Calculated properties

- LiKS [#129]: r²SCANh theoretical band-gap energy 4.32 eV
- Ga4As3SCl [Pmn21], temperature: 300, bands: hse06, carriers: electrons, doping: 19: phonons at Γ and the response to a field (r²SCAN+rVV10) static relative permittivity supplied to AMSET 10.0, effective polar phonon energy 26 meV
- Cu3Au-type Cu3Pt, -0.75% biaxial strain in the (111) plane: MEAM (force field) min. optical phonon freq. at Γ (imag. as negative) 108.8 cm-1
- hexagonal zinc telluride (10-10) surface [#186], 15.1 Å film: PBE0@PBE theoretical band-gap energy 2.98 eV [experiment: ZnTe (P63mc): band gap 2.3 eV (nanostructure, micro-photoluminescence of single nanowires at room temperature)]